First-principles data

HSE06, of the electrons alone, at long wavelengths predicts that KN3H (P1) has a birefringence of 0.292 and a refractive index of 1.454.
r²SCAN predicts that LuMoO4Cl (P-1) (at 300 K) has a lattice thermal conductivity within one 100 nm grain (a) of 2.0 W/(m K), a lattice thermal conductivity within one 100 nm grain (b) of 2.2 W/(m K) and a lattice thermal conductivity within one 100 nm grain (c) of 2.0 W/(m K).
r2SCAN with HSE06 band edges gives a K substitutional on Ba in Hf$_{3}$Ba$_{2}$O$_{8}$ (C2/m) an emission width at 300 K (electron capture at charge 0) of 0.72 eV.
r2SCAN+U predicts that Ca2CrRuO6 (C2/m) has an energy above hull of 17 meV/atom and a density of 4.93 g/cm³.
r²SCAN predicts that Ga$_{2}$Y$_{4}$BaTe$_{4}$ (P6$_{3}$/mmc) has a bulk modulus of 59 GPa.
r²SCAN gives Ba2RhTaO6 (P63/mmc) a highest phonon frequency of 847 cm-1, a mean phonon frequency of 317 cm-1, a Debye temperature of the mean phonon frequency of 609 K, a widest phonon gap of 50 cm-1, a zero point energy of 59.0 meV/atom and an isochoric specific heat at 298 K of 0.305 J/(g K).
r2SCAN+rVV10 with HSE06 band edges gives an orthorhombic LaYO$_{3}$(001)/cubic AlSb(110) stack a valence offset (film less substrate) of -2.90 eV and a conduction offset (film less substrate) of 1.90 eV.
r²SCAN predicts that Ti2Cu4GaAl (P4/mmm) has an interband ε2 (0.5 eV) of 4.2, an interband ε2 (0.75 eV) of 13, an interband ε2 (1 eV) of 18, an interband ε2 (1.25 eV) of 20, an interband ε2 (1.5 eV) of 20 and an interband ε2 (2 eV) of 12.
r²SCAN gives HfVGe (P4/nmm) a plasma frequency of 3.44 eV, a rms Fermi velocity of 4.25 ×10⁵ m/s, a resistivity times mean free path of 18.7 ×10⁻¹⁶ Ω m², a lowest plasma frequency of 2.10 eV, a highest plasma frequency of 3.95 eV and a resistivity times mean free path along best axis of 14.4 ×10⁻¹⁶ Ω m².
PBEsol gives Sc$_{2}$Sb (P4/nmm) a volume of 22 Å³/atom. In experiments on it, the volume is 23.09 Å³/atom (293 K, diffraction).
HSE06 predicts that Ca$_{3}$PBr$_{3}$ (I4$_{1}$32) has a computed band gap of 2.9 eV.
r²SCAN predicts that Al$_{3}$Pt$_{4}$Y (R-3m) has a resistivity times mean free path along worst axis of 35.7 ×10⁻¹⁶ Ω m².
r2SCAN+rVV10 with HSE06 band edges gives a Co substitutional on Mg in NiAs-type MgTe (under the most favorable growth conditions for the defect) a formation energy with Fermi level in mid gap of 0.92 eV.
r²SCAN predicts that ordered W$_{0.5}$Mo$_{0.5}$ (C2/m) has a states at the Fermi level of 0.43 per eV per atom.
r²SCAN predicts that Y4Co16B3C (P-6m2) has a volume of 12 Å³/atom.
r²SCAN gives thorite (ThSiO$_{4}$) a density of 6.65 g/cm³, an energy above competing phases of -19 meV/atom and a cohesive energy of 7.29 eV/atom. Experiment gives it a density of 6.7 g/cm³ (tetragonal, 298 K).